In the lab, Ta (Im-3m) shows a volume of 18.01 Å³/atom (diffraction).
Task: estimate the PBE result for bcc Ta.
Answer: mean atomic volume 18.3 Å3/atom

Q: What does Stillinger-Weber (force field) give for ZnCdSe2 [P-4m2]?
A: The energy relative to the composition-weighted average of ZnSe and CdSe in their F-43m forms is 14.24 meV per atom.